Computed values

crystal & space group & system & functional & remark & mean electron mass [m_e] & experiment \\
\hline
zinc blende GaP & - & - & GGA-PBE & - & 0.10 & electron mass 0.25 m_e (n-type, cyclotron mass, B along [100], pulsed-field cyclotron resonance) \\
rhombohedral CdSiO3 & R-3 & - & r²SCAN & - & 0.33 & - \\
monoclinic SnS2 & Pc & - & r²SCAN & - & 0.58 & - \\
CsBe2BO3F2 & R32 & - & r2SCAN+D3(BJ) & - & 0.50 & - \\
zinc-blende AlP & F-43m & - & GGA-PBEsol & - & 0.32 & - \\
HfSiC2 & P3m1 & - & GGA-PBEsol & - & 0.34 & - \\
CsHgF3 & Pm-3m & on the lattice of CsCdF3 & r²SCAN & - & 0.35 & - \\
tetragonal CdPbSe2 & P-4m2 & - & r²SCAN & - & 0.31 & - \\
zinc blende CdTe & - & -0.5% biaxial strain in the (110) plane & PBEsol+D3 & - & 0.05 & unstrained CdTe (F-43m): electron mass 0.11 m_e (298 K) \\
monoclinic MgZnSi2O6 & C2/c & - & r²SCAN & - & 0.48 & - \\
MgHg2S3 & I-4m2 & - & GGA-PBE & - & 0.07 & - \\
SrPb(BO3)2 & R-3 & - & r2SCAN+rVV10 & - & 0.92 & - \\
c-BN & - & -1% biaxial strain in the (001) plane & RPBE & - & 0.39 & - \\
tetragonal Tl2HgSnS4 & I-42m & - & r2SCAN+rVV10 & - & 0.58 & - \\
cubic ZnTe & F-43m & at 1.5 GPa & GGA-PBEsol & - & 0.09 & ZnTe (F-43m) at ambient pressure: electron mass 0.13 m_e \\
SnGeSeTe & Pmc21 & - & rev-vdW-DF2 & - & 0.18 & - \\
tetragonal NaPbSeBr & P4/nmm & - & r²SCAN & - & 0.23 & - \\
tetragonal Li2CN2 & I4/mmm & at 9 GPa & PW91 & - & 0.68 & - \\
orthorhombic Al3PAsSb & Imm2 & - & GGA-PBEsol & doubtful & 0.33 & - \\
rhombohedral MgInAlO4 & R3m & - & GGA-PBEsol & - & 0.30 & - \\
trigonal MgCdZnTe3 & P3m1 & - & GGA-PBEsol & - & 0.09 & - \\
monoclinic Sr2BiSbO6 & P21/c & - & r²SCAN & - & 0.47 & - \\
rhombohedral ZnSiN2 & R3m & -1.5% biaxial strain in the (0001) plane & PBE+D3(BJ) & - & 0.24 & - \\
cubic ordered Mg0.75Zn0.25O & Pm-3m & -3% biaxial strain in the (001) plane & PBEsol+D3(BJ) & - & 0.29 & - \\